Formula & Symmetry & measured & Method & Result \\
\hline
cubic RuSe2 & - & - & Boltzmann equation in r2SCAN & fraction of the phonon thermal conductivity carried by interband tunneling at 300 K (r2SCAN BTE) 1.11 %; max-to-min anisotropy ratio of the phonon thermal conductivity at 300 K from r²SCAN BTE calculations 1.00; κ_lat along the lowest-conductivity axis (T = 300 K, BTE, r²SCAN) 22.23 W/mK; mean ratio of phonon line width to phonon frequency at 300 K (DFT-BTE, r2SCAN) 0.17 %; BTE-calculated mean phonon thermal conductivity κ_ph at 300 K using the r²SCAN functional 22.23 W/mK \\
Hf2Ca3O7 & Cmc21 & - & Boltzmann equation in r2SCAN & fraction of the phonon thermal conductivity carried by interband tunneling at 300 K (r2SCAN BTE) 15.02 %; max-to-min anisotropy ratio of the phonon thermal conductivity at 300 K from r²SCAN BTE calculations 1.26; κ_lat along the lowest-conductivity axis (T = 300 K, BTE, r²SCAN) 3.33 W/mK; mean ratio of phonon line width to phonon frequency at 300 K (DFT-BTE, r2SCAN) 2.23 %; BTE-calculated mean phonon thermal conductivity κ_ph at 300 K using the r²SCAN functional 3.87 W/mK; average lattice thermal conductivity at 300 K for a grain size of 20 nm (r2SCAN) 1.99 W/mK \\
AlTe & R3m & - & Boltzmann equation in r2SCAN+D4 & fraction of the phonon thermal conductivity carried by interband tunneling at 300 K (r2SCAN BTE) 0.08 %; mean phonon thermal conductivity κ_ph at 300 K calculated using r2SCAN with van der Waals corrections 17.1 W/mK; mean ratio of phonon line width to phonon frequency at 300 K (DFT-BTE, r2SCAN) 0.47 %; κ_lat along the lowest-conductivity axis (T = 300 K, BTE, r²SCAN) 1.29 W/mK; max-to-min anisotropy ratio of the phonon thermal conductivity at 300 K from r²SCAN BTE calculations 19.39 \\
AlCu3Se4 & I-42m & - & Boltzmann equation in r2SCAN & fraction of the phonon thermal conductivity carried by interband tunneling at 300 K (r2SCAN BTE) 1.20 %; mean ratio of phonon line width to phonon frequency at 300 K (DFT-BTE, r2SCAN) 1.17 % \\
BaLaGaO4 & P212121 & - & Boltzmann equation in r2SCAN & fraction of the phonon thermal conductivity carried by interband tunneling at 300 K (r2SCAN BTE) 21.41 %; max-to-min anisotropy ratio of the phonon thermal conductivity at 300 K from r²SCAN BTE calculations 1.05; κ_lat along the lowest-conductivity axis (T = 300 K, BTE, r²SCAN) 1.98 W/mK; mode-averaged phonon linewidth normalized by frequency at 300 K with the r2SCAN meta-GGA 3.2 %; BTE-calculated mean phonon thermal conductivity κ_ph at 300 K using the r²SCAN functional 2.04 W/mK \\
CuZn3InS5 & P1 & - & Boltzmann equation in r2SCAN+rVV10 & fraction of the phonon thermal conductivity carried by interband tunneling at 300 K (r2SCAN BTE) 1.56 %; max-to-min anisotropy ratio of the phonon thermal conductivity at 300 K from r²SCAN BTE calculations 1.15; κ_lat along the lowest-conductivity axis (T = 300 K, BTE, r²SCAN) 11.73 W/mK; average frequency-normalised phonon broadening at 300 K from r2SCAN including dispersion interactions 1.5 %; BTE-calculated mean phonon thermal conductivity κ_ph at 300 K using the r²SCAN functional 12.53 W/mK \\
dolomite-type MgSnB2O6 & - & - & Boltzmann equation in r2SCAN & fraction of the phonon thermal conductivity carried by interband tunneling at 300 K (r2SCAN BTE) 1.57 %; max-to-min anisotropy ratio of the phonon thermal conductivity at 300 K from r²SCAN BTE calculations 1.45; κ_lat along the lowest-conductivity axis (T = 300 K, BTE, r²SCAN) 12.16 W/mK; mean ratio of phonon line width to phonon frequency at 300 K (DFT-BTE, r2SCAN) 0.78 %; Tr(κ_L)/3 (r2SCAN, T = 300 K) 15.8 W/mK \\
Cd3ZnS4 & P-43m & - & Boltzmann equation in r2SCAN+rVV10 & fraction of the phonon thermal conductivity carried by interband tunneling at 300 K (r2SCAN BTE) 2.14 %; max-to-min anisotropy ratio of the phonon thermal conductivity at 300 K from r²SCAN BTE calculations 1.00; κ_lat along the lowest-conductivity axis (T = 300 K, BTE, r²SCAN) 9.38 W/mK; average frequency-normalised phonon broadening at 300 K from r2SCAN including dispersion interactions 0.8 %; BTE-calculated mean phonon thermal conductivity κ_ph at 300 K using the r²SCAN functional 9.38 W/mK \\
Ge5Te6 & R-3m & - & Boltzmann equation in r2SCAN+rVV10 & fraction of the phonon thermal conductivity carried by interband tunneling at 300 K (r2SCAN BTE) 16.96 %; average frequency-normalised phonon broadening at 300 K from r2SCAN including dispersion interactions 2.4 % \\
Be3ZnTe4 & P-43m & - & Boltzmann equation in r2SCAN & fraction of the phonon thermal conductivity carried by interband tunneling at 300 K (r2SCAN BTE) 0.72 %; max-to-min anisotropy ratio of the phonon thermal conductivity at 300 K from r²SCAN BTE calculations 1.00; lowest directional κ_L at 300 K (r2SCAN) 24.2 W/mK; mean ratio of phonon line width to phonon frequency at 300 K (DFT-BTE, r2SCAN) 0.46 %; BTE-calculated mean phonon thermal conductivity κ_ph at 300 K using the r²SCAN functional 24.18 W/mK \\
2H-GaS & - & thermal conductivity 10 W/(m K) (single crystal, in the basal plane, 295 K, steady-state heat flow) & Boltzmann equation in r2SCAN+rVV10 & fraction of the phonon thermal conductivity carried by interband tunneling at 300 K (r2SCAN BTE) 0.16 %; max-to-min anisotropy ratio of the phonon thermal conductivity at 300 K from r²SCAN BTE calculations 13.47; κ_lat along the lowest-conductivity axis (T = 300 K, BTE, r²SCAN) 3.04 W/mK; mean ratio of phonon line width to phonon frequency at 300 K (DFT-BTE, r2SCAN) 0.47 %; BTE-calculated mean phonon thermal conductivity κ_ph at 300 K using the r²SCAN functional 28.27 W/mK \\
TaAlO4 & C2/m & thermal conductivity 3.9 W/(m K) (polycrystal, 94.5% dense, 298 K, laser flash with DSC heat capacity) & Boltzmann equation in r2SCAN & fraction of the phonon thermal conductivity carried by interband tunneling at 300 K (r2SCAN BTE) 1.72 %; max-to-min anisotropy ratio of the phonon thermal conductivity at 300 K from r²SCAN BTE calculations 1.53; κ_lat along the lowest-conductivity axis (T = 300 K, BTE, r²SCAN) 15.01 W/mK; mean ratio of phonon line width to phonon frequency at 300 K (DFT-BTE, r2SCAN) 1.34 %; BTE-calculated mean phonon thermal conductivity κ_ph at 300 K using the r²SCAN functional 17.85 W/mK \\
Zn4MgS5 & Imm2 & - & Boltzmann equation in r2SCAN+rVV10 & fraction of the phonon thermal conductivity carried by interband tunneling at 300 K (r2SCAN BTE) 1.07 %; max-to-min anisotropy ratio of the phonon thermal conductivity at 300 K from r²SCAN BTE calculations 1.46; κ_lat along the lowest-conductivity axis (T = 300 K, BTE, r²SCAN) 14.29 W/mK; mean ratio of phonon line width to phonon frequency at 300 K (DFT-BTE, r2SCAN) 1.41 %; mean phonon thermal conductivity κ_ph at 300 K calculated using r2SCAN with van der Waals corrections 17.7 W/mK \\
HgZnSeS & R3m & - & Boltzmann equation in r2SCAN & fraction of the phonon thermal conductivity carried by interband tunneling at 300 K (r2SCAN BTE) 3.91 %; max-to-min anisotropy ratio of the phonon thermal conductivity at 300 K from r²SCAN BTE calculations 2.00; κ_lat along the lowest-conductivity axis (T = 300 K, BTE, r²SCAN) 1.21 W/mK; mean ratio of phonon line width to phonon frequency at 300 K (DFT-BTE, r2SCAN) 4.81 %; BTE-calculated mean phonon thermal conductivity κ_ph at 300 K using the r²SCAN functional 2.02 W/mK \\
Ca4Al6O12Te & I-43m & - & Boltzmann equation in r2SCAN & fraction of the phonon thermal conductivity carried by interband tunneling at 300 K (r2SCAN BTE) 22.00 %; mean ratio of phonon line width to phonon frequency at 300 K (DFT-BTE, r2SCAN) 3.10 % \\
BeNa2SiO4 & P21/c & - & Boltzmann equation in r2SCAN & fraction of the phonon thermal conductivity carried by interband tunneling at 300 K (r2SCAN BTE) 15.28 %; r2SCAN anisotropy ratio (max/min) of the lattice thermal conductivity κ_L at 300 K 1.21; lowest directional κ_L at 300 K (r2SCAN) 3.98 W/mK; mode-averaged phonon linewidth normalized by frequency at 300 K with the r2SCAN meta-GGA 2.1 %; BTE-calculated mean phonon thermal conductivity κ_ph at 300 K using the r²SCAN functional 4.34 W/mK \\